formula  space group  system  method  volume [Å³/atom]  measured
Ag4AlMg3  R-3m  -  r2SCAN  17.4  -
GaN6Sc5  P4/mmm  -  TPSS  11.2  -
Li3NbO4  I4/mmm  P = 4.5 GPa  r2SCAN  8.6  Li3NbO4 (C2/m) at ambient pressure: volume = 9.39 Å³/atom (20 K, diffraction)
wolframite-type MgMoO4  P2/c  -  r2SCAN  10.9  MgMoO4 (C2/m): volume = 13.23 Å³/atom (293 K, diffraction)